Compound; Space group; Case; Theory; Remark; Result; experimental value
Sc₃Hf₂Cu₃; Immm; -; r2SCAN meta-GGA; -; "unscreened Drude plasma frequency ħω_p 3.46 eV; lowest principal unscreened plasma frequency 2.83 eV; energy of the lowest plasmon mode 14.45 eV; LSPR quality factor −ε′/ε″ (λ = 633 nm) 0.19; solar absorptance of an opaque sample 42 %; fraction of daylight transmitted by a 10-nm-thick film 33 %"; -
Y₂Sc₃In₂N₇; R3m; biaxially strained by -3% in the (0001) plane; DFT (PBEsol); -; atomic volume 11.9 Å³ per atom; -
Ba(BF₄)₂; P4̄n2; -; r2SCAN meta-GGA; -; "mass density 2.63 g/cm³; energy above the lowest-energy combination of other phases 58 meV per atom; atomization energy per atom 5.39 eV per atom"; -
CdHg₂S₂Se; Cmc2₁; -; PET-MAD-S 1.6 (machine-learned potential); -; atomic volume 27.0 Å³ per atom; -
CeSe₂Br₂; P1̄; -; r2SCAN+rVV10; -; "ΔE_hull 66 meV per atom; atomization energy per atom 4.03 eV per atom; mass density 4.85 g/cm³"; -
Mg₃MnPd₄; P4/mmm; -; r2SCAN meta-GGA; -; "mean Bader charge on magnesium atoms 1.58 e; mean Bader charge on manganese atoms 0.75 e; mean Bader charge on palladium atoms -1.37 e"; -
ScCrO₃; Pnma; -; r2SCAN meta-GGA; -; "mass density 4.85 g/cm³; energy above the lowest-energy combination of other phases 22 meV per atom; atomization energy per atom 6.34 eV per atom"; -
NiIr₂Zn; Cm; -; r2SCAN meta-GGA; -; "unscreened Drude plasma frequency ħω_p 4.45 eV; lowest principal unscreened plasma frequency 3.28 eV; energy of the lowest plasmon mode 15.29 eV; LSPR quality factor −ε′/ε″ (λ = 633 nm) 0.17; solar absorptance of an opaque sample 33 %; fraction of daylight transmitted by a 10-nm-thick film 15 %"; -
BaAlAs₂O₈; P3̄m1; -; DFT (PBEsol); -; "DOS within ~0.4 eV of EF 0.568 states/eV per atom; polycrystalline shear modulus in the Voigt-Reuss-Hill approximation 28.67 GPa; VRH-averaged elastic modulus E 76.04 GPa; elastic tensor component C11 163.1 GPa; elastic tensor component C12 85.40 GPa; elastic tensor component C13 33.04 GPa"; -
rutile SnO₂; -; nearest-neighbor Zn_Sn–Hᵢ pair; HSE06 hybrid DFT; -; "E(0/-) - E_VBM 0.99 eV; E_CBM - E(0/-) 1.85 eV"; -
a-Ga–In–Sn–O (13.6 at.% Ga, 12.4 at.% In, 11.7 at.% Sn and 62.3 at.% O); -; -; r2SCAN+rVV10; a learned potential made the glass; ρ 6.24 g/cm³; -
wurtzite-stannite Cu₂CdGeS₄; Pmn2₁; ε_[001] = -0.8%, uniaxial; sX-LDA; -; calculated E_gap 1.83 eV; unstrained Cu2CdGeS4 (orthorhombic wurtzite-like, Pmn21): band gap 2.05 eV (quoted from earlier experiment)
Sc₂CoAl₃; P6₃/mmc; -; r2SCAN meta-GGA; -; atomic volume 16.5 Å³ per atom; -
Sb (0001) [R3̄m]/Ge₂Sb₂Te₅ (0001) [P3̄m1]; -; -; r2SCAN+rVV10; this method failed a lab check: work of separation; work per unit area to separate the interface into two free surfaces 0.40 J/m2; -
Mg₂TaPd₉; P4/mmm; -; MS-PBEl; -; DOS within ~0.4 eV of EF 0.699 states/eV per atom; -
BiGeSbO6; P312; -; r2SCAN meta-GGA; signs depend on the cell's orientation; second-order nonlinear coefficient d22 -0.69 pm/V; -
Na₂Se₂(101̄0); P6₃/mmc; Na (out of NaSe₂) termination above 2 Se (out of NaSe₂) and 2 Na, from the bulk band edges; r2SCAN+rVV10; -; surface ionization potential (IP) 3.45 eV; -
MgIrP; P6̄m2; -; SevenNet-l3i5 (machine-learned potential); without LO-TO splitting; top zone-centre optical mode 249 cm^-1; -
luzonite-type In3GaAs4; P-43m; electrons; HSE06 + spin-orbit coupling; -; peak thermoelectric power factor per relaxation time at 900 K for a thermopower magnitude of 100 μV/K or more 3.7 ×10¹⁰ W/(m K² s); -
amorphous In57Zn43 oxide; -; -; r2SCAN+rVV10; a learned potential made the glass; "harmonic lattice specific heat CV at 500 K 0.458 J/g·K; harmonic lattice specific heat CV at 600 K 0.470 J/g·K"; -
NaNpPo2; R-3m; -; r2SCAN+rVV10; -; "atomization energy per atom 3.79 eV per atom; mass density 8.05 g/cm³"; -
α-CdIn₂Se₄; -; -; r2SCAN+D3(BJ); -; "direction-averaged optical dielectric constant 6.574; isotropically averaged refractive index n(λ → ∞) 2.564"; -
LiSrAlN₂; P2₁/c; -; an estimate of Ce³⁺'s light (r2SCAN+U ΔSCF and a learned potential's force constants, scaled to measurement); -; predicted energy of the 5d–4f luminescence of Ce³⁺ 1.72 eV; -
L21 TiFe₂Al; -; -; LDA (VWN); -; magnetization M 0.19 Bohr magnetons per atom; TiFe2Al (phase not stated): saturation moment per atom 0.0275 μB (4.2 K)
LaNi₁₀Si₂; Immm; -; r2SCAN meta-GGA; -; "plasma frequency 2.59 eV; Fermi velocity vF (rms) 2.08 ×10⁵ m/s; ρλ 17.2 ×10⁻¹⁶ Ω m²; min. plasma freq. 2.28 eV; largest intraband plasma frequency 2.77 eV; ρ × λ (best axis) 14.7 ×10⁻¹⁶ Ω m²"; -
ReOs₂GaGe₄; Pnn2; -; HSE06 hybrid DFT; -; calculated E_gap 1.23 eV; -
CaMg₄Ga₂; P4₂/mnm; -; r2SCAN meta-GGA; -; "orbital-resolved DOS at EF for Ca 3d (eV⁻¹ per Ca atom) 0.42; orbital-resolved DOS at EF for Ga 4s (eV⁻¹ per Ga atom) 0.044; orbital-resolved DOS at EF for Ga 4p (eV⁻¹ per Ga atom) 0.84"; -
CsCl-type RuSi; Pm3̄m; -; r2SCAN meta-GGA; -; atomic volume 12.4 Å³ per atom; -
a-Hf–La–Ta–O (19.5 at.% Hf, 7.7 at.% La, 6.4 at.% Ta and 66.4 at.% O); -; -; r2SCAN+rVV10; a learned potential made the glass; ρ 8.44 g/cm³; -
Li₂O₂; P6̄m2; -; r2SCAN meta-GGA; -; "ΔE_hull 31 meV per atom; atomization energy per atom 3.71 eV per atom; mass density 2.33 g/cm³"; Li2O2 (hexagonal, P63/mmc): density 2.31 g/cm³ (298 K)
Ba₈AuN₂; C2/m; -; r2SCAN+rVV10; -; "ΔE_hull 45 meV per atom; atomization energy per atom 3.29 eV per atom; mass density 3.89 g/cm³; E_form (SOC) -0.445 eV per atom"; -
Mn₂Co₄Ga₂C; I4/mmm; -; r2SCAN meta-GGA; -; "optical dielectric constant (real part, 633 nm) 11; imaginary part of the dielectric function at 633 nm 19"; -